Calculated properties

| Formula | Space group | Case | Method | Remark | CBM effective mass [m_0] | expt. |
|---|---|---|---|---|---|---|
| C30H24N4O2 | P1 | - | r²SCAN+rVV10 | - | 9.60 | - |
| MgIn2Se2S2 | R-3m | - | r²SCAN+rVV10 | - | 0.18 | - |
| W3MoO12 | I4mm | at 9 GPa | r2SCAN | doubtful | 0.26 | - |
| NaBC | P-6m2 | - | LDA | - | 0.33 | - |
| CaTl2MoWO8 | R3m | - | PBEsol | - | 2.03 | - |
| Rb2KTlBr4 | P2/m | - | r2SCAN | - | 0.59 | - |
| Ga2B2P3Sb | R3m | +1.5% equibiaxial strain in (0001) | LAK | - | 0.23 | - |
| Ti2PdPtSn2 | Pm | - | r2SCAN | - | 1.30 | - |
| YBi3Mo2O12 | C2/c | - | r2SCAN | - | 3.10 | - |
| delafossite ScCuO2 | R-3m | (0001)-plane biaxial strain: +4.5%, cell clamped out of plane | AM05 | - | 0.81 | - |
| ordered LiCl0.5I0.25Br0.25 | I-4 | - | PBEsol | - | 0.45 | - |
| AgMnF4 | P2_1/c | - | r²SCAN+U | - | 3.50 | - |
| KLuGeS3 | P21/m | - | r²SCAN+rVV10 | - | 0.50 | - |
| C11H8IN3O2 | P-1 | - | r²SCAN+rVV10 | - | 6.90 | - |
| C14H10N4O3 | P-1 | - | r²SCAN+rVV10 | - | 9.00 | - |
| DyTa7O19 | P-6c2 | - | r2SCAN | - | 3.00 | - |
| Tl4PuSe4 | C2/m | - | r²SCAN+rVV10 | - | 6.70 | - |
| InAl7As7P | Cm | +3% biaxial strain in the (100) plane, other dimensions held | r2SCAN | doubtful | 0.34 | - |
| LiYCl4 | I4_1/a | - | r2SCAN | - | 5.20 | - |
| CsRb2NpF6 | C2/m | - | r2SCAN | - | 0.54 | - |
| Cu6OF11 | P1 | - | r2SCAN | - | 3.20 | - |
| CdPb4S5 | I4/mmm | - | r2SCAN | - | 0.26 | - |
| Mg3Zr2TiN6 | C2/m | - | optB88-vdW | doubtful | 0.41 | - |
| thallium jarosite (TlFe3(SO4)2(OH)6) | - | - | r²SCAN+U | - | 5.20 | - |
| N-Nb2O5 | C2/m | +3% biaxial strain in the (100) plane | PBEsol | - | 0.63 | Nb2O5 (α): electron mass = 4 m_e (oxygen-deficient, n-type, Seebeck effect) |
| ScYN2 | P-3m1 | - | AK13 | - | 0.30 | - |
| MgBeGe2As4 | I-4 | - | HSE06 | - | 0.21 | - |
| C14H10N4O4 | P-1 | pressurized to 1 GPa | HSE06+D3 | - | 3.46 | - |
| bismuth oxyselenide | I4/mmm | - | HSE06 | - | 0.19 | electron mass = 0.14 m_e (body-centred tetragonal, single crystal, in the basal plane, 10 K, ARPES) |
| GaSnF5 | C2/c | - | r2SCAN | - | 1.00 | - |
| Fr2PaCl6 | P-3m1 | - | r²SCAN+rVV10 | - | 11.00 | - |
| ZnPbHg4S2Se4 | Cm | - | r2SCAN | - | 0.26 | - |